Simulation summary

With SevenNet-0 (machine-learned potential), we obtain for Ir [Cmcm] a volume of 14.6 Å³ per atom. When Ir (Fm-3m) is measured, the volume is 14.15 Å³/atom (diffraction).

With r2SCAN+U, we obtain for cobalt ludwigite (Co$_3$O$_2$(BO$_3$)) an elastic constant (C44) of 38.6 GPa, an elastic constant (C55) of 59.9 GPa and an elastic constant (C66) of 117 GPa.

With DFT-HSE06, we obtain for Sn$_2$SCl$_2$ [P2$_1$/m, No. 11] a calculated least direct gap of 2.32 eV, a calculated band gap with spin-orbit coupling of 2.05 eV and a calculated least direct gap with spin-orbit coupling of 2.29 eV.

Calculations on LaYAs [I4/mmm, No. 139] with r2SCAN+rVV10 yield a states at the Fermi level per eV per atom of its element (La 5d) of 0.84, a states at the Fermi level per eV per atom of its element (La 4f) of 0.14, a states at the Fermi level per eV per atom of its element (Y 4d) of 0.86, a states at the Fermi level per eV per atom of its element (As 4s) of 0.004 and a states at the Fermi level per eV per atom of its element (As 4p) of 0.047.

With DFT-r2SCAN, we obtain for plattnerite (PbO$_2$) a mean linear thermal expansion (100 K) of 0.7 ppm/K, a mean linear thermal expansion (200 K) of 2.9 ppm/K, a mean linear thermal expansion (300 K) of 4.3 ppm/K, a mean linear thermal expansion (400 K) of 5.1 ppm/K, a mean linear thermal expansion (500 K) of 5.5 ppm/K and a mean linear thermal expansion (700 K) of 6.0 ppm/K. Experimentally, PbO2 (P42/mnm) has a linear thermal expansion coefficient of 7.9 10⁻⁶/K (298 to 366 K).

Calculations on CaSmNiFeO$_6$ [Pc, No. 7] with r2SCAN+U yield an energy of formation of -2.35 eV per atom.

Calculations on PdCr$_2$O$_6$ [Pnnm, No. 58] with DFT-HSE06 yield a calculated band gap of 2.14 eV.

With Eliashberg theory (on r2SCAN's linear response, with PBEsol's spin-orbit correction), we obtain for Hf2SiN [P63/mmc] a Sommerfeld coefficient γ in r2SCAN, with any correction for spin-orbit coupling of 5.09 mJ/(mol K²), a superconducting temperature by anisotropic Eliashberg theory in r2SCAN, with any correction for spin-orbit coupling of 3.3 K, an electron-phonon coupling λ of 0.60, a superconducting temperature by isotropic Eliashberg theory of 3.0 K, a spread of the superconducting gap over the Fermi surface in r2SCAN, with any correction for spin-orbit coupling of 57 % and a London penetration depth without defects in r2SCAN, with any correction for spin-orbit coupling of 43 nm.

Calculations on La2HCl3 [C2/m] with r2SCAN+rVV10 yield a hole mass (at 20° from the normal to the ab plane) of 2.2 m_e, a hole mass (along b) of 3.8 m_e and a hole mass (at 20° from a) of 16 m_e.

With DFT-r2SCAN, we obtain for GdYO$_2$ [R-3m, No. 166] an interband ε2 (3 eV) of 2.8 and an interband ε2 (5 eV) of 2.2.

With r2SCAN + SOC, we obtain for holes in MgCd4Se5 [I-4] a Seebeck coefficient at 900 K (doping 1e+18 per cm³) of 696 μV/K, a Seebeck coefficient at 900 K (doping 1e+19 per cm³) of 498 μV/K, a Seebeck coefficient at 900 K (doping 1e+20 per cm³) of 304 μV/K and a Seebeck coefficient at 900 K (doping 1e+21 per cm³) of 136 μV/K.

Calculations on Sc$_{10}$Sn$_3$Sb$_3$ [P-62m, No. 189] with DFT-r2SCAN (remark: metallic, and in good metals electrons carry most of the heat) yield a bulk over shear modulus of 1.54, a longitudinal sound speed of 5.29 km/s, a transverse sound speed of 3.12 km/s, a mean sound speed of 3.46 km/s, a Debye temperature of 362 K and a minimum lattice thermal conductivity of 0.79 W/(m K).